Compound, Space group, System, Theory, Result, measured
BaZrZnAs3, P21/m, -, HSE06, theoretical E_g 0.00 eV, -
KSe2Sm, R-3m, -, r2SCAN+rVV10, F_vib including zero-point energy at 50 K 22 meV per atom; F_vib including zero-point energy at 100 K 17 meV per atom; F_vib including zero-point energy at 200 K -8 meV per atom; F_vib including zero-point energy at 298 K -44 meV per atom; F_vib including zero-point energy at 600 K -199 meV per atom; F_vib including zero-point energy at 1000 K -464 meV per atom, -
Ag8As, I4/mmm, -, r2SCAN, "plasma energy ħω_p 4.86 eV; v_F,rms 7.42 ×10⁵ m/s; ρλ 16.5 ×10⁻¹⁶ Ω m²; minimum plasma energy ħω_p 4.81 eV; maximum Drude plasma frequency 4.98 eV; best-axis ρλ 15.3 ×10⁻¹⁶ Ω m²", -
Mg3O8V2, Cmce, -, GW (G0W0 from r2SCAN), theoretical E_g 5.87 eV, "optical gap 3.85 eV (fundamental absorption boundary, optical absorption)"
Sc2SeTe3Zn, P1, -, HSE06, enthalpy of formation -1.07 eV/atom, -
RhPt, P4/mmm, -, r2SCAN, orbital-resolved DOS at E_F for Rh 4d (eV⁻¹ per Rh atom) 1.86; orbital-resolved DOS at E_F for Pt 5d (eV⁻¹ per Pt atom) 1.41, -
Rb3PuO4(OH)2·3H2O, C2/c, -, r2SCAN+U, magnetic moment 0.05 μB/atom, -
thortveitite-type Lu2O7Si2, -, point defect H_i, r2SCAN with HSE06 band edges, (1-/1+) transition level above the valence band 4.21 eV; (1-/1+) transition level below the conduction band 2.33 eV, -
rhombohedral Al2O3(01-12)/TaBO4(110) junction, -, -, r2SCAN+rVV10, work of separation 0.93 J/m^2; closest atomic contact across the interface 1.85 Å; dipole potential step across the interface -0.82 eV, -
CuRuScZn, Pmmm, -, r2SCAN, orbital-resolved DOS at E_F for Sc 3d (eV⁻¹ per Sc atom) 0.20; orbital-resolved DOS at E_F for Ru 4d (eV⁻¹ per Ru atom) 0.21; orbital-resolved DOS at E_F for Cu 3d (eV⁻¹ per Cu atom) 0.026; orbital-resolved DOS at E_F for Zn 3d (eV⁻¹ per Zn atom) 0.006, -
NaO6ScSe2, Pnma, -, HSE06, "theoretical smallest direct band-gap energy E_g,dir 5.44 eV; theoretical band gap with SOC 5.36 eV", "optical gap 5.5 eV (298 K, UV-vis diffuse reflectance)"
Y2Pt2Ga3, C2/m, -, r2SCAN, V_zz(Y) -4.37 ×10²¹ V/m²; Y quadrupolar asymmetry parameter η_Q 0.53, -
AsBr6Cs2Na, Fm-3m, -, r2SCAN+rVV10, energy spacing of the two uppermost valence bands 0.21 eV, -
Ge2Pd3, Cmcm, -, r2SCAN, (ρλ)_max (worst transport axis) 19.5 ×10⁻¹⁶ Ω m², -
Al2In2P3As, P3m1, -, HSE06, theoretical min. direct gap 2.166 eV, -
IrNaSSe, Cm, -, PET-OMAD-S (machine-learned potential), largest normal-mode wavenumber at the simulation cell's Brillouin-zone center 324.6 cm⁻¹; NaIrS2–NaIrSe2 mixing energy (R-3m endmembers as reference) 7.939 meV per atom, -
Li2TaO3, Immm, -, r2SCAN, reflectivity at 450 nm 28 %; reflectivity at 550 nm 35 %; reflectivity at 633 nm 35 %; reflectivity at 650 nm 35 %, -
Al2Ni3Pt3, Pmmm, -, r2SCAN, orbital-resolved DOS at E_F for Ni 3d (eV⁻¹ per Ni atom) 0.64; orbital-resolved DOS at E_F for Pt 5d (eV⁻¹ per Pt atom) 0.27; orbital-resolved DOS at E_F for Al 3p (eV⁻¹ per Al atom) 0.12, -
beta-AsLiSe2, -, point defect H_i, HSE06, (1-/1+) transition level above the valence band 1.03 eV; (1-/1+) transition level below the conduction band 0.25 eV, -
Ag2AlGaSTe3, P1, -, PET-OMAD-S (machine-learned potential), V/N 27.4 Å3/atom, -
AgAs2InRb2, Ibam, -, r2SCAN+rVV10, average Bader charge of Rb 0.73 e; average Bader charge of Ag 0.06 e; average Bader charge of In 0.70 e; average Bader charge of As -1.10 e, -
Ti5VC6, C2/m, -, r2SCAN, stiffness coefficient c46 6.1 GPa, -
Al2O6Sr3, I4/mmm, -, r2SCAN, in-plane (ab) hole effective mass 0.77 m0, -
ordered Ga0.25Al0.75P, P-43m, point defect Li_Ga, "the study of a defect (r2SCAN, along one configuration coordinate)", full width at half maximum of the defect emission at 300 K 0.33 eV; Huang-Rhys factor of the defect 7.9, -
rankinite (Ca3O7Si2), -, "(1 0 -1) surface plane, O termination above O, Ca and SiO, from the bulk band edges", r2SCAN, surface electron affinity (EA) 1.70 eV, -
CrCu3, Pmmn, -, PBEsol, length of lattice vector a 4.190 Å; b 5.236 Å; cell length c 4.419 Å; calculated density 8.313 g cm⁻³; average nearest-neighbor distance ⟨d_NN⟩ 2.526 Å; min. Cu–1NN distance 2.518 Å, -
Cl8Cu2SnTl, P-1, -, r2SCAN+rVV10, "theoretical smallest direct band-gap energy E_g,dir 0.44 eV; theoretical band gap with SOC 0.42 eV", -
Ga3La2Rh4Sn, P-4m2, -, r2SCAN, average Bader volume of La 21.4 Å^3; average Bader volume of Rh 21.7 Å^3; average Bader volume of Ga 15.3 Å^3; average Bader volume of Sn 20.1 Å^3, -
ordered Sn0.75Ge0.25Te, R3m, -, r2SCAN+rVV10, bulk modulus B_0 37 GPa, -
IrNiTi, P63/mmc, -, PBEsol + SOC, ρ_a(300 K) 29 μΩ·cm; ρ (I ∥ c) at 300 K 20 μΩ·cm, -
GeMnN2, Pna21, -, r2SCAN, ratio of bulk modulus to shear modulus 2.20; longitudinal sound velocity v_L 7.01 km s⁻¹; transverse sound velocity 3.73 km s⁻¹; mean sound velocity v_m 4.17 km s⁻¹; θ_Debye 544 K; minimum phonon thermal conductivity 1.5 W/(m·K), -
GaLi2O4Sc, P2/m, -, MACE-MPA-0 (machine-learned potential), lowest zone-center optical phonon frequency (negative if imaginary) 116.7 cm⁻¹, -